Within r2SCAN+rVV10, F-43m ZnS(110) on Pnma Ca3SiO(001) is found to have a work of separation of 1.44 J/m², a shortest distance across of 2.21 Å and an interface dipole of 2.28 eV.

Hf2PtPd (Cmmm) was studied in DFT-HSE06, where its computed band gap equals 0.00 eV.

Sn2Se3S (Pmn21) was studied in r2SCAN+rVV10, where its bulk modulus equals 33 GPa.

Within DFT-HSE06, substitutional O on the As site at the In0.5Al0.5As/In0.5Ga0.5As(001) interface (impurity sheet density 1.44×10¹⁴ cm⁻²) is found to have a segregation energy (from the interior of In0.5Ga0.5As) of -1.02 eV, a segregation energy (from the interior of In0.5Al0.5As) of -0.01 eV, a partition energy (inside In0.5Al0.5As less inside In0.5Ga0.5As) of -1.00 eV and a shift of the band offsets (In0.5Al0.5As less In0.5Ga0.5As) of 0.02 eV.

Within DFT-r2SCAN, intermetallic Nb3RuMo4 (P4/mmm) is found to have a density of 9.765 g/cm³, a mean distance to the nearest neighbour of 2.753 Å, a lattice constant a of 3.189 Å, a lattice constant c of 12.77 Å and a mean distance from the Ru site to its 8 nearest neighbours of 2.729 Å.

Within DFT-r2SCAN, sodium platinum hydride (Na2PtH4) (I4/mmm) is found to have a highest phonon frequency of 2109 cm-1, a mean phonon frequency of 696 cm-1, a Debye temperature of the mean phonon frequency of 1334 K, a widest phonon gap of 775 cm-1, a zero point energy of 129.3 meV/atom and an isochoric specific heat at 298 K of 0.411 J/(g K).

perovskite RbUO3 was studied in r2SCAN+U, where its formation energy equals -3.16 eV per atom. In experiments on it, the formation enthalpy is -1521 kJ/mol (298.15 K, solution calorimetry).

Within r2SCAN+U+rVV10, cadmium manganese iodide (CdMnI4) (C2/m) is found to have an energy above hull of 3 meV/atom, a density of 5.34 g/cm³ and a formation energy with spin-orbit coupling of -0.760 eV/atom.